Calculated properties

TaPd2Ni [P4/mmm], (001)-plane biaxial strain: -2.4%
functional: HSE03
lowest optical phonon at the zone centre (negative if imaginary): 106.2 cm⁻¹

CsAuAl2Br8 [R-3]
functional: r2SCAN+rVV10
electron density of states mass: 0.54 m_e
effective density of conduction states at 300 K: 9.9e+18 per cm³
distance to the next conduction band: 2.04 eV
hole mass: 4.6 m_e
hole density of states mass: 8.0 m_e
effective density of valence states at 300 K: 5.6e+20 per cm³

hexagonal GaS
functional: r2SCAN+rVV10
elastic constant (C11): 124 GPa
elastic constant (C12): 32.8 GPa
elastic constant (C13): 10.2 GPa
elastic constant (C33): 36.9 GPa
elastic constant (C44): 9.9 GPa
measured: C11 157 GPa (β, single crystal, Brillouin scattering), C12 33.2 GPa (β, single crystal, Brillouin scattering), C13 15 GPa (β, single crystal, Brillouin scattering), C33 38 GPa (Brillouin scattering by Polian et al.), C44 8 GPa (295 K, ultrasound)

Cd3ZnTe4(102) slab [I-42m]
functional: r2SCAN+rVV10
surface energy: 0.39 J/m2

La5Rh2O12 [C2/m]
functional: r2SCAN meta-GGA
electron mass (at 4° from a): 19 m_e
electron mass (along b): 41 m_e

ScAlN2 [Pmc2_1], Nd_Sc defect
functional: r2SCAN with HSE06 band edges
remark: 4f levels left out
transition level above valence band (+1/0): 0.34 eV
transition level below conduction band (+1/0): 3.88 eV

Ge5Si9C2 [Pmm2], neutral Si vacancy (site 6 of 6), 32-atom cell
functional: HSE06 hybrid DFT
density of states within about 0.4 eV of the Fermi level: 0.143 states/eV per atom

C2/m HgCdO2(100) on P-3m1 Li2CeN2(0001)
functional: r2SCAN+rVV10
work of separation: 0.88 J/m²
shortest distance across: 2.06 Å
interface dipole: 1.89 eV

Ni3In [P6_3/mmc]
functional: r2SCAN meta-GGA
remark: the magnetic order is undecided
largest atomic moment: 0.43 μB
magnetisation: 0.00 T
size of the spin polarisation at Fermi level: 0.00 %
lead of parallel spins over the best other order: -5 meV per magnetic atom

MgHgS2 [P3m1], self-trapped electron
functional: r2SCAN meta-GGA
remark: no self-trapped carrier was found
trapping energy: 0.00 eV

BaGa2TiO6 [C2/c]
functional: HSE06 hybrid DFT
theoretical band gap: 4.78 eV

sapphire (Al2O3), (C_O + C_O) complex
functional: HSE06 hybrid DFT
remark: C_O–C_O(-4) may not be converged; a level of C_O–C_O may be missing
transition level above valence band (-2/-4): 6.08 eV
transition level below conduction band (-2/-4): 2.03 eV

Ni3PdPt [C2/m]
functional: r2SCAN meta-GGA
states at the Fermi level per eV per atom of its element (Ni 3d): 1.01
states at the Fermi level per eV per atom of its element (Pd 4d): 0.55
states at the Fermi level per eV per atom of its element (Pt 5d): 0.53

a-IGTO (Sn:Ga:In = 71:15:14)
functional: r2SCAN+rVV10
remark: a learned potential made the glass
electronic dielectric constant: 4.25
static dielectric constant: 15.1

YAg6Al6 [Immm]
functional: r2SCAN meta-GGA
unscreened plasma energy of free electrons: 5.19 eV
least unscreened plasma energy over polarisations: 4.72 eV
lowest plasmon: 12.48 eV
plasmonic quality −ε1/ε2 at 633 nm: 0.13
sunlight absorbed by an opaque piece: 36 %
daylight through a 10 nm film: 19 %

Mn4Rh3Te4 [R3m]
functional: r2SCAN meta-GGA
remark: another defect is cheaper
energy of the cheapest swap of two unlike atoms: 1.30 eV

delafossite YCuO2 [R-3m], H_i defect
functional: r2SCAN with HSE06 band edges
emission width at 300 K (hole capture at charge -1): 0.45 eV

C5H9N9O2S [P-1]
functional: r2SCAN+rVV10
volume: 9.6 Å³/atom
measured: volume 10.03 Å³/atom (150 K, diffraction)

Ca5Ir2Zn5 [C2/m]
functional: r2SCAN meta-GGA
plasma frequency: 3.06 eV
rms Fermi velocity: 4.28 ×10⁵ m/s
resistivity times mean free path: 25.3 ×10⁻¹⁶ Ω m²
lowest plasma frequency: 2.52 eV
highest plasma frequency: 3.43 eV
resistivity times mean free path along best axis: 21.1 ×10⁻¹⁶ Ω m²

Ag2HgPbTe4 [I-42m]
functional: SevenNet-l3i5 (machine-learned potential)
volume: 36.4 Å³/atom

Th2N2Te [I4/mmm], (001) surface, ending in half a plane of Te over Th, from the bulk band edges
functional: r2SCAN meta-GGA
surface electron affinity: 3.92 eV

La6GaSi2 [Immm]
functional: r2SCAN meta-GGA
plasma frequency: 1.55 eV
rms Fermi velocity: 1.84 ×10⁵ m/s
resistivity times mean free path: 40.6 ×10⁻¹⁶ Ω m²
lowest plasma frequency: 1.27 eV
highest plasma frequency: 1.71 eV
resistivity times mean free path along best axis: 33.1 ×10⁻¹⁶ Ω m²

β-Si3N4, (Hf_Si + O_i) complex
functional: HSE06 hybrid DFT
remark: the host may rearrange around O_i(-2)
binding energy (positive if they attract) (Fermi level at mid-gap): 1.29 eV

BaSrZnP2 [Cmc21]
functional: r2SCAN meta-GGA
rms displacement along one axis (Ba, 0 K): 4.1 pm
rms displacement along one axis (Ba, 300 K): 10.7 pm